Simulation summary

According to EAM (force field), Cu7Co (Fmmm) has a Debye temperature from elastic constants of 352.6 K.
According to r2SCAN+U, LiMn2O10P2 (P1) has a magnetic moment per atom of 0.33 μ_B/atom.
According to r2SCAN+rVV10, Li2HgGeSe4 (I-42m) has a magnetic moment per atom of 0.00 μ_B/atom.
Experimentally, Cu3Ba2NaS5 (C2/m) has a volume of 21.35 Å³/atom (293 K, diffraction). According to DFT-r2SCAN, Cu3Ba2NaS5 (C2/m) has a mean atomic volume of 21.3 Å^3/atom.
At the DFT-r2SCAN level, NbBaSbO6 (P-31c) (at 600 K) shows a median free path ℓ of the phonons that carry heat of 6.6 nm, a median v_g of heat-carrying phonons of 2.6 km s⁻¹ and a median lifetime of the phonons responsible for heat conduction of 2.7 ps.
At the DFT-r2SCAN level, Au7Cu2Pd2 (Immm) shows a reflectivity at 450 nm of 52 %, a reflectivity at 550 nm of 58 %, a reflectivity at 633 nm of 60 % and a reflectivity at 650 nm of 61 %.
According to DFT-r2SCAN, SrTeO3 (P2_1/c) (remark: doubtful) has a direction-averaged hole mass m_h (harmonic mean) of 4.414 m₀.
According to LAK, BiMg6SbN (F-43m) has a formation energy per atom of -0.27 eV per atom.